{"compound": "Rb₂TcI₅Br", "space_group": "#107", "method": "r2SCAN+rVV10", "electron occupation of the 4p subshell per bromine atom": 5.4, "occupied Br 4p band centre relative to the VBM [eV]": -2.25}
{"compound": "V₃As₂", "space_group": "#83", "method": "CHGNet 0.3.0 (machine-learned potential)", "volume [Å^3/atom]": 14.7, "measured": "volume 14.78 Å³/atom (diffraction)"}
{"compound": "Nd₄Si₃S₁₂", "space_group": "#161", "method": "r2SCAN", "electric field gradient Vzz at Si [×10²¹ V/m²]": 1.97, "EFG asymmetry parameter η at the Si site": 0.79}
{"compound": "amorphous Sn₀.₅₃Zn₀.₄₇O₁.₅₃", "method": "r2SCAN+rVV10", "remark": "a learned potential made the glass", "dens. [g/cc]": 6.20}
{"compound": "barium gallate", "space_group": "#36", "system": "p-type transport", "method": "r2SCAN + SOC", "remark": "The holes are so heavy that they may hop rather than move in bands, which the calculation assumes", "thermopower S with 1e+18 carriers/cm³ at 900 K [μV K⁻¹]": 882, "thermopower S with 1e+19 carriers/cm³ at 900 K [μV K⁻¹]": 683, "thermopower S with 1e+20 carriers/cm³ at 900 K [μV K⁻¹]": 485, "thermopower S with 1e+21 carriers/cm³ at 900 K [μV K⁻¹]": 287}
{"compound": "Tl₂CuPdF₆", "space_group": "#139", "method": "r2SCAN+U", "electron occupation of the 4d subshell per palladium atom": 8.3, "occupied Pd 4d band centre relative to the VBM [eV]": -1.86, "electron occupation of the 2p subshell per fluorine atom": 5.6, "occupied F 2p band centre relative to the VBM [eV]": -3.69}
{"compound": "Cs2CoRhS4", "space_group": "Fddd", "method": "r2SCAN+rVV10", "electric field gradient Vzz at Cs [×10²¹ V/m²]": 3.05, "EFG asymmetry parameter η at the Cs site": 0.55, "magnitude of CQ(Cs) [MHz]": 0.253, "highest NQR transition frequency for Cs [MHz]": 0.053, "electric field gradient Vzz at Co [×10²¹ V/m²]": -5.84, "EFG asymmetry parameter η at the Co site": 0.06}
{"compound": "Y₂Ag₆Al", "space_group": "#164", "method": "r2SCAN", "density of states at the Fermi energy [per eV per atom]": 0.42}